terbium tin sulfide Tb2SnS5 in Pbam by r2SCAN → V/N 21.0 Å3/atom; vs expt.: volume 20.64 Å³/atom (293 K, diffraction)
Ni2In-type MnNiSi by MACE-MPA-0 (machine-learned potential) → V/N 11.5 Å3/atom
rubidium lithium arsenide RbLi2As in R-3m by r2SCAN → V/N 25.4 Å3/atom
AcSe3Si in P21/c by r²SCAN+rVV10 → V/N 27.5 Å3/atom
Ti2MoN4 in P2/m by r2SCAN → V/N 10.0 Å3/atom
Nb2VIn in P4/mmm by r2SCAN → V/N 17.7 Å3/atom
CoRu7 intermetallic in P-6m2 by r2SCAN → V/N 13.2 Å3/atom
Ti3TaCo4Al4 in Pmm2 by PBEsol → V/N 13.5 Å3/atom
gallium arsenide Ga38As33 in P31m by r²SCAN+rVV10 → V/N 22.7 Å3/atom
Sc3SiB5 in Imma by r2SCAN → V/N 11.0 Å3/atom
Y2HfP3 in I4/mmm by HISS+SOC → V/N 20.7 Å3/atom
Mg5Pd2Sn2 intermetallic in Cmce by r2SCAN → V/N 20.9 Å3/atom
rubidium gold protactinium telluride Rb2Au2PaTe4 in C2/m by r²SCAN+rVV10 → V/N 34.4 Å3/atom
Ni2CuAl2 intermetallic in P3m1 by HSE06 → V/N 13.2 Å3/atom
ZnBe2S3 in Fdd2 by r2SCAN → V/N 16.0 Å3/atom
ordered Mg0.25Hg0.75S0.5Se0.5 in R3m, +2% isotropic strain within the (0001) plane by LDA → V/N 26.1 Å3/atom
ordered NaBr0.5I0.5 in R-3m by r2SCAN → V/N 30.0 Å3/atom
tungsten nitride W31N48 in P-31m by r2SCAN → V/N 11.0 Å3/atom
cesium zinc bismuth arsenide CsZn4BiAs2 in P4/mmm, uniaxial strain ε = -1% along [001] by PET-OMat-S (machine-learned potential) → V/N 26.2 Å3/atom
La3Pt4Zn7 intermetallic in C2/m by r2SCAN → V/N 19.1 Å3/atom
barium hafnium nitride Ba17Hf18N36 in P4mm by r2SCAN → V/N 18.1 Å3/atom
FeO13Te6 in P-1 by r²SCAN+U → V/N 14.6 Å3/atom
LiPd intermetallic in P-6m2 by r2SCAN → V/N 13.7 Å3/atom; vs expt.: volume 13.85 Å³/atom (diffraction)
BaPt5 intermetallic in P6/mmm by r2SCAN → V/N 19.4 Å3/atom
Ag2NiF6 in P42/mnm by r²SCAN+U → V/N 13.3 Å3/atom
Pt2Cu3Zn intermetallic in P21/m by r2SCAN → V/N 13.1 Å3/atom
YAu3 intermetallic in Pmmn by optB86b-vdW → V/N 19.7 Å3/atom
copper titanium telluride CuTi4Te8 in P3m1 by r2SCAN → V/N 27.1 Å3/atom
ScPd8Cu2 intermetallic in C2/m by r2SCAN → V/N 14.7 Å3/atom
N in P63/mmc, +2% isotropic strain within the (0001) plane by r²SCAN+D3(BJ) (remark: doubtful: two programs disagree under rev-vdW-DF2) → V/N 20.7 Å3/atom
magnesium copper oxide Mg2Cu5O7 in Imm2 by PET-OMat-S (machine-learned potential) (remark: doubtful: it relaxed to a cell whose proportions differ from the given one's by over 8%) → V/N 11.8 Å3/atom
Mg2Al2Se5 in P-3m1 by r²SCAN+D3(BJ) → V/N 23.0 Å3/atom